r2SCAN+rVV10 run on amorphous Si91O9 at 2.335 g/cm³ (remark: a learned potential made the glass) finished: vibrational entropy at 300 K = 2.42 k_B per atom, zero-point vibrational energy = 63.1 meV per atom
r2SCAN run on rhombohedral Ba3Lu4O9 (R3) finished: mean atomic volume V_at (T = 300 K) = 16.33 Å^3/atom, density at 300 K = 7.98 g cm⁻³, static bulk modulus = 120 GPa, volumetric elastic modulus at 0 K = 118 GPa, volumetric elastic modulus at 300 K = 115 GPa, C_p(300 K) = 346 J/(mol K) [measured: volume = 16.24 Å³/atom (diffraction)]
PBEsol+DMFT run on tetragonal HfMn2As2 (I4/mmm) finished: electronic specific heat coefficient C_el/T = 13.600 mJ/(mol K²)
r2SCAN, harmonic, at constant volume run on tetragonal Nb4N3 finished: r²SCAN-calculated harmonic lattice heat capacity C_v at 298 K = 138.6 J/(mol K)
r2SCAN+rVV10 run on monoclinic W2TeSe3 (Pm) finished: E_hull = 61 meV per atom, E_coh per atom = 4.99 eV per atom, DOS(E_F) = 0.08 per eV per atom, bare electronic specific heat coefficient γ = 1.14 mJ/(mol K²), mass per unit volume = 8.87 g cm⁻³, formation enthalpy with spin-orbit coupling = -0.411 eV per atom
PBEsol+DMFT run on orthorhombic DyRu2Si2 (Fmmm) finished: electronic specific heat coefficient C_el/T = 5.695 mJ/(mol K²)
PBEsol+DMFT run on CoFe2Se4 (C2/m), (010) surface, 5.2 Å film finished: electronic specific heat coefficient C_el/T = 60.802 mJ/(mol K²)
r2SCAN run on hexagonal MgRh3Ga2 (P6/mmm) finished: E_hull = 387 meV per atom, E_coh per atom = 4.34 eV per atom, DOS(E_F) = 0.58 per eV per atom, bare electronic specific heat coefficient γ = 8.16 mJ/(mol K²), mass per unit volume = 7.94 g cm⁻³
PBEsol+DMFT run on orthorhombic Ti5Pb (Cmmm) finished: electronic specific heat coefficient C_el/T = 21.870 mJ/(mol K²)
r2SCAN run on LaScGa4 (P6/mmm) finished: E_hull = 49 meV per atom, E_coh per atom = 3.89 eV per atom, DOS(E_F) = 0.57 per eV per atom, bare electronic specific heat coefficient γ = 7.98 mJ/(mol K²), mass per unit volume = 6.31 g cm⁻³
r2SCAN run on TiRhIr6 (Fm-3m) finished: E_hull = 9 meV per atom, E_coh per atom = 7.01 eV per atom, DOS(E_F) = 0.67 per eV per atom, bare electronic specific heat coefficient γ = 12.56 mJ/(mol K²), mass per unit volume = 19.08 g cm⁻³, formation enthalpy with spin-orbit coupling = -0.398 eV per atom
PBEsol+DMFT run on LiRuSb2O6 (R3) finished: electronic specific heat coefficient C_el/T = 24.09 mJ/(mol K²)
r2SCAN run on orthorhombic VPt2 (Cmcm) finished: E_hull = 45 meV per atom, E_coh per atom = 5.91 eV per atom, DOS(E_F) = 0.63 per eV per atom, bare electronic specific heat coefficient γ = 4.44 mJ/(mol K²), mass per unit volume = 16.75 g cm⁻³, formation enthalpy with spin-orbit coupling = -0.556 eV per atom [measured: VPt2 (Immm): formation enthalpy = -111.6 kJ/mol (direct synthesis calorimetry at 1473 K)]
harmonic phonons in HSE06 (as a correction to r2SCAN's) run on monoclinic La2ZnSnO6 (P21/c), element: Sn finished: first phononic band gap edge ratio ω_top/ω_bottom from HSE06 (1 when there is no gap) = 1.04, vibrational zero-point energy (ZPE) with the HSE06 hybrid functional = 55.2 meV per atom, vibrational entropy at 298 K (HSE06) = 232 J/(mol K), isochoric phonon heat capacity at 298 K (harmonic, HSE06 hybrid functional) = 205 J/(mol K), average vibrational frequency of Sn (HSE06) = 220 1/cm, average force constant of tin (HSE06) = 446 N/m
r2SCAN+rVV10 run on gamma′-GaSe (R-3m) finished: phonon entropy S_ph(50 K) = 9.0 J/(mol K), phonon entropy S_ph(100 K) = 25.6 J/(mol K), phonon entropy S_ph(200 K) = 52.2 J/(mol K), phonon entropy S_ph(298 K) = 70.4 J/(mol K), phonon entropy S_ph(600 K) = 104.2 J/(mol K), phonon entropy S_ph(1000 K) = 129.4 J/(mol K) [measured: GaSe (phase not stated): standard entropy = 16.8 cal/(mol K) (298 K)]
r2SCAN+rVV10 run on monoclinic Pd2SnO6 (C2/m) finished: constant-volume heat capacity at 50 K = 19.8 J/(mol K), constant-volume heat capacity at 100 K = 49.5 J/(mol K), constant-volume heat capacity at 200 K = 116.1 J/(mol K), constant-volume heat capacity at 298 K = 160.2 J/(mol K), constant-volume heat capacity at 600 K = 205.2 J/(mol K), constant-volume heat capacity at 1000 K = 216.9 J/(mol K)